Calculated properties

Cs3Dy2ScTe6 (C2/m, No. 12); HSE06 (remark: 4f levels left out); calculated band gap: 1.76 eV
La3Te2S (P-3m1, No. 164); r2SCAN; superconducting gap: 0.064 meV; London penetration depth: 65 nm; coherence length: 1100 nm; Sommerfeld coefficient with phonon enhancement: 14 mJ/(K² mol of formula units); states of both spins at Fermi level: 0.68 per eV per atom; plasma energy: 3.7 eV
ScNi2P2 (P4/nmm); r2SCAN; volume: 13.2 Å³/atom
CsNiAsF6 (C2, No. 5); r2SCAN+U; mean Bader charge (Cs): 0.95 e; mean Bader charge (Ni): 1.49 e; mean Bader charge (As): 2.05 e; mean Bader charge (F): -0.75 e
BaNiZn2 (Cmcm, No. 63); r2SCAN; electron phonon coupling lambda: 0.46; three lowest branches share of lambda: 21 %; superconducting temperature: 0.53 K; superconducting temperature anisotropic: 0.63 K; superconducting temperature by McMillan's formula: 0.61 K; superconducting temperature by Allen and Dynes formula: 0.62 K
Mn3Co3Si2 (R3m); r2SCAN; mean Bader basin volume (Mn): 10.2 Å³; mean Bader basin volume (Co): 11.4 Å³; mean Bader basin volume (Si): 12.4 Å³
BeCu2HfTe4 (I-4, No. 82); HSE06; calculated band gap: 1.60 eV
dry ice (carbon dioxide); HSE06+D3; volume: 15.1 Å³/atom; vs experiment: volume 14.82 Å³/atom (150 K, diffraction)
Y3AlS6 (Cmc21); Boltzmann equation in r2SCAN; share of the lattice thermal conductivity that is tunnelling between modes at 300 K by the Boltzmann equation in r2SCAN: 7.18 %; ratio of the best direction's lattice thermal conductivity to the worst's at 300 K by the Boltzmann equation in r2SCAN: 1.54; lattice thermal conductivity in r2SCAN at 300 K in the worst direction: 2.54 W/(m K); mean width of the phonons, as a share of their frequency, at 300 K by the Boltzmann equation in r2SCAN: 1.49 %; mean lattice thermal conductivity at 300 K by the Boltzmann equation in r2SCAN: 3.39 W/(m K)
TiRu3Ga2 (P4/mmm, No. 123); r2SCAN; permittivity at 633 nm (ε1): 13; permittivity at 633 nm (ε2): 13
CaF2(111)/InVO4(010) heterostructure; r2SCAN+rVV10 with HSE06 band edges; valence offset (film less substrate): -0.97 eV; conduction offset (film less substrate): 3.87 eV
SrCoGe2 (Cmcm, No. 63); r2SCAN; states at the Fermi level per eV per atom of its element (Sr 4d): 0.31; states at the Fermi level per eV per atom of its element (Co 3d): 0.98; states at the Fermi level per eV per atom of its element (Ge 4s): 0.030; states at the Fermi level per eV per atom of its element (Ge 4p): 0.30
Co3IrAl4 (P4/mmm, No. 123); r2SCAN; nearest neighbours (Co–Al): 2.46 Å; nearest neighbours (Ir–Al): 2.57 Å
TaNb2Ir (P42/mmc, No. 131), (001)-oriented surface, Ta-terminated, with Nb2Ir beneath; r2SCAN; work function: 3.89 eV
a-Al29.9La6.3Ti3.1O60.6; r2SCAN+rVV10 (remark: a learned potential made the glass); mean Born charge (Al): 2.80 e; mean Born charge (La): 4.02 e; mean Born charge (O): -2.02 e; mean Born charge (Ti): 4.21 e
Y6MoO12 (R-3, No. 148); PET-MAD-S 1.6 (machine-learned potential); volume: 13.5 Å³/atom
Pr4O4Se3 (Amm2, No. 38); r2SCAN; isochoric specific heat at 298 K: 0.280 J/(g K)
Y2Au3Ga2 (C2/m, No. 12); r2SCAN; colour CIELAB (L*): 80; colour CIELAB (a*): -1; colour CIELAB (b*): 3; colour CIELAB (C*): 4
RbSrMg4 (F-43m, No. 216); r2SCAN; density: 2.214 g/cm³; mean distance to the nearest neighbour: 3.464 Å; lattice constant a: 9.326 Å; mean distance from the Rb site to its 16 nearest neighbours: 3.912 Å
ferroselite (iron diselenide), at 8 GPa; HSE06; calculated smallest direct gap: 2.218 eV
defect chalcopyrite CdGa2S4 (I-4), at 600 K; r2SCAN; lattice thermal conductivity (a): 3.2 W/(m K); lattice thermal conductivity (b): 3.2 W/(m K); lattice thermal conductivity (c): 3.3 W/(m K)
Sc5Pd4Si6 (Immm, No. 71); r2SCAN; plasma frequency: 2.19 eV; rms Fermi velocity: 3.13 ×10⁵ m/s; resistivity times mean free path: 37.0 ×10⁻¹⁶ Ω m²; lowest plasma frequency: 1.56 eV; highest plasma frequency: 2.89 eV; resistivity times mean free path along best axis: 23.9 ×10⁻¹⁶ Ω m²
NaLi3Pa2Se6 (C2/m, No. 12); HSE06; calculated least direct gap: 1.94 eV
zinc-blende InAs (F-43m), Er on In's site, in the growth that favours it most; r2SCAN+rVV10 with HSE06 band edges; formation energy with Fermi level at valence band top (charge 0): 1.64 eV